- AuTi3H3 [Pm-3n], Bi_Ti defect, 1 out of 12: PBEsol D(E) averaged from about 0.4 eV below to about 0.4 eV above EF 0.597 states/eV per atom
- FePt3 [P63/mmc], neutral H interstitial, 24-atom cell: r2SCAN+rVV10 D(E) averaged from about 0.4 eV below to about 0.4 eV above EF 0.709 states/eV per atom, electron spin polarization in an energy window around EF -28.31 %, total magnetic moment per cell 29.67 Bohr magnetons, maximum local spin moment 3.581 Bohr magnetons
- InVSc2N [P4/mmm], v_N^× defect, 30-atom host supercell: r2SCAN D(E) averaged from about 0.4 eV below to about 0.4 eV above EF 0.525 states/eV per atom, electron spin polarization in an energy window around EF 11.57 %, total magnetic moment per cell 15.72 Bohr magnetons, maximum local spin moment 2.056 Bohr magnetons
- Pb2CdSnTe4 [Imma], Imma order with 62% unlike pairs: BEEF-vdW (remark: doubtful) D(E) averaged from about 0.4 eV below to about 0.4 eV above EF 0.123 states/eV per atom
- CrHfCN [P21/c]: AM05 D(E) averaged from about 0.4 eV below to about 0.4 eV above EF 0.511 states/eV per atom, electron spin polarization in an energy window around EF 53.73 %, maximum local spin moment 2.359 Bohr magnetons
- PbSnCa2AsP [Pm], (2,2) superlattice: r2SCAN D(E) averaged from about 0.4 eV below to about 0.4 eV above EF 0.219 states/eV per atom, G_VRH 26.63 GPa, E_Hill 66.98 GPa, Hill-averaged Poisson ratio 0.257, aggregate compressional wave velocity VP 3.963 km s⁻¹, speed of sound (shear waves, polycrystal) 2.265 km s⁻¹
- Co2FeAl [Fm-3m]: HSE06 D(E) averaged from about 0.4 eV below to about 0.4 eV above EF 0.330 states/eV per atom, electron spin polarization in an energy window around EF -16.38 %, maximum local spin moment 3.153 Bohr magnetons; vs experimental value: CoFe0.5Al0.5 (Pm-3m): ordered moment 2.68 μB (film, 10 nm, for Fe, 300 K, XMCD sum rules)
- TaS2 [R-3m], Sn_Ta defect, 1 out of 8: PBEsol D(E) averaged from about 0.4 eV below to about 0.4 eV above EF 0.462 states/eV per atom
- PbCdAs2 [Ama2], at the lattice parameters of CdSnAs2: HSE06 D(E) averaged from about 0.4 eV below to about 0.4 eV above EF 0.078 states/eV per atom
- Sb3AsTe3 [C2/m], V_Sb^× defect (site 2 of 3), 42-atom host supercell: LDA D(E) averaged from about 0.4 eV below to about 0.4 eV above EF 0.336 states/eV per atom
- IrB [P-6m2], C_B defect, 1 out of 18: PBEsol D(E) averaged from about 0.4 eV below to about 0.4 eV above EF 0.341 states/eV per atom
- Ni3Ti-type Pd3Ti, As_Ti defect (site 2 of 2), with 8.33% arsenic: PBEsol (remark: doubtful: the average over energy may be far from the value at the Fermi level itself, and can even change the other way) D(E) averaged from about 0.4 eV below to about 0.4 eV above EF 0.419 states/eV per atom